Sc2TiNiCu2Al3 (Amm2) by DFT-r2SCAN -> R(450 nm) 49 %, R(550 nm) 55 %, R(633 nm) 59 %, R(650 nm) 60 %
Sc4RhAgAu2 (R-3m) by DFT-r2SCAN -> unscreened intraband plasma energy 5.05 eV, minimum Drude plasma frequency over polarization directions 4.72 eV, lowest plasmon energy 12.05 eV, −ε1/ε2 at 633 nm 0.55, total solar absorptance of an opaque surface 40 %, light transmittance τv of a 10 nm layer 54 %
C7H13BF3N (P21/m, #11) by r2SCAN+rVV10 -> N quadrupolar coupling magnitude 2.20 MHz, maximum nitrogen nuclear quadrupole resonance (NQR) frequency 1.67 MHz
SrPd3CuB (P6/mmm, #191) by DFT-r2SCAN -> PDOS(EF) of strontium 4d orbitals per eV per atom of Sr 0.19, PDOS(EF) of palladium 4d orbitals per eV per atom of Pd 0.13, PDOS(EF) of copper 3d orbitals per eV per atom of Cu 0.076, PDOS(EF) of boron 2p orbitals per eV per atom of B 0.30
BaS2 (barium disulfide) (I4/mcm, #140) by DD-r2SCANH with spin-orbit coupling -> theoretical band-gap energy 2.86 eV [lab value: BaS2 (C2/c): band gap 2.72 eV (nanostructure, diffuse reflectance)]
Ti2NbIr (Ama2), 193Ir Mössbauer spectrum by DFT-r2SCAN -> Ir isomer shift δ (vs. Ir metal) 1.93 mm/s
LuSb2O4Cl (P4/mmm, #123) by r2SCAN shifted to the HSE06 gap -> ordinary refractive index at 589 nm 2.44, refractive index for 589 nm light polarised parallel to the c-axis 2.39
Ni14RuGa (Amm2, #38) by DFT-r2SCAN -> net spin moment 0.65 Bohr magnetons per atom
ScNbMn2 (P4/mmm) by SevenNet-0 (machine-learned potential) -> ΔHf -0.08 eV per atom
CsTaAs2O8 (C2/m, #12), -1% isotropic strain within the (010) plane by DFT-r2SCAN (remark: doubtful) -> reciprocal of the direction-averaged inverse hole effective mass 3.206 m0
CaBi2ZrO6 (R3, #146) by G0W0+BSE -> reflectance R at λ = 589 nm 18.29 %, index of refraction at 589 nm 2.495
TlHSO4 (P21/c) by r2SCAN+rVV10 -> E_above_hull 0.0 meV per atom, atomization energy per atom 4.09 eV per atom, mass density 5.15 g cm⁻³, formation enthalpy with spin-orbit coupling -1.319 eV per atom
amorphous Si0.8Be0.2O1.8 gate dielectric on GaN by dielectric-dependent PBE0 (remark: a learned potential made the glass) -> theoretical insulator bandgap Eg 9.293 eV
MgPt2Ni (Cmmm) by MACE-MPA-0 (machine-learned potential) -> modulus of rigidity (Hill average) 71.23 GPa, modulus of elasticity (Hill average) 186.1 GPa, isotropic Poisson ratio (VRH) 0.306, aggregate compressional wave velocity VP 4.328 km s⁻¹, shear sound speed (polycrystalline) 2.286 km s⁻¹, θD^el 312.7 K
ZrTiMoCu (F-43m) by DFT-PBEsol -> intrinsic resistivity at 300 K 20.7 uOhm cm
Ti5CN4 (R-3m, #166) by DFT-r2SCAN -> hyperbolic window width 0.00 eV, interband ε2 averaged over 800–2500 nm 12
ordered Ga0.2Al0.8Sb (Imm2, #44) by DFT-r2SCAN -> temperature derivative of the energy gap at 300 K -0.35 meV/K, zero-point renormalisation (ZPR) of Eg -51 meV, band-gap renormalisation ΔEg at T = 300 K -125 meV, ΔEg (0 K → 300 K) -74 meV, average electronic permittivity εel 10.90
SrEu(CN2)Br2 (Cm, #8) by DFT-r2SCAN -> average volume per atom 22.7 A^3/atom
Zn4Ta2O9 (P-3c1, #165), ion: Mn2+ by a hybrid's calculation of manganese's light (HSE06 ΔSCF on r2SCAN+U's structure, scaled to measurement) -> Eem(Mn²⁺) 1.66 eV
Nb3As2P (Imm2), (010) surface, 10.2 Å film by GAM -> density of states within about 0.2 eV of the Fermi energy 0.600 states/eV per atom
La8SiP3Cl4 (R-3m, #166) by r2SCAN+rVV10 -> plasma frequency 3.41 eV, vF,rms 5.00 ×10⁵ m/s, bulk resistivity × electron mean free path 22.6 ×10⁻¹⁶ Ω m², lowest plasma frequency ωp 2.71 eV, largest principal value of ωp 3.72 eV, resistivity–mean free path product along the best axis 19.4 ×10⁻¹⁶ Ω m²
Hf2CrAl3 (P63/mmc) by DFT-r2SCAN -> relative change in magnetic moment per unit volumetric strain, (dM/M)/(dV/V) 0.87, hydrostatic bulk modulus 123 GPa
BiSc3Ge6Te12 (P-1, #2), (10-1) facet by DFT-r2SCAN -> VBM depth below vacuum 4.95 eV
cubic InP (110)/tetragonal CuGaTe2 (110) heterointerface by r2SCAN+rVV10 -> valence band lineup (InP measured from CuGaTe2) -0.87 eV
AuTeO4 (Cmmm, #65) by r2SCAN+rVV10 -> wavelength of the dip in reflectivity 480 nm, reflectivity at the bottom of the spectral dip 13 %
RbAg3TeSe (C2/m) by r2SCAN+rVV10 -> E_above_hull 32 meV per atom, atomization energy per atom 3.05 eV per atom, mass density 6.45 g cm⁻³, formation enthalpy with spin-orbit coupling -0.458 eV per atom
FeCo2InC (P4/mmm, #123) by DFT-r2SCAN -> interband part of Im ε(ω) at a photon energy of 0.5 eV 14, interband part of Im ε(ω) at a photon energy of 0.75 eV 27, interband part of Im ε(ω) at a photon energy of 1 eV 29, interband part of Im ε(ω) at a photon energy of 1.25 eV 23, interband part of Im ε(ω) at a photon energy of 1.5 eV 21, interband part of Im ε(ω) at a photon energy of 2 eV 19
C6H10Cu2N20 (P21/c, #14) by r2SCAN+rVV10 -> Bader volume averaged over Cu sites 9.9 Å3, Bader volume averaged over C sites 8.1 Å3, Bader volume averaged over N sites 12.9 Å3, Bader volume averaged over H sites 6.0 Å3
Y2CuGa (P21/m) by DFT-r2SCAN -> hydrostatic bulk modulus 67.8 GPa
Sr2CaP2 (Cmc21, #36) by r2SCAN and r2SCAN+rVV10 (remark: signs depend on the cell's orientation) -> electronic term of the EO tensor element r23 0.61 pm/V, electronic term of the EO tensor element r13 0.25 pm/V, electronic term of the EO tensor element r42 0.60 pm/V, electronic term of the EO tensor element r33 -0.62 pm/V, electronic term of the EO tensor element r51 0.24 pm/V
6R-tantalum disulfide, Nb-on-Ta substitution (NbTa) (site 2 of 2), 25% Nb substitution by DFT (LDA) -> density of states within about 0.4 eV of the Fermi energy 0.507 states/eV per atom
K3Ag2AuF6 (C2/m, #12) by DFT-r2SCAN (remark: doubtful: two programs disagree under PBEsol) -> cell length a 6.520 Å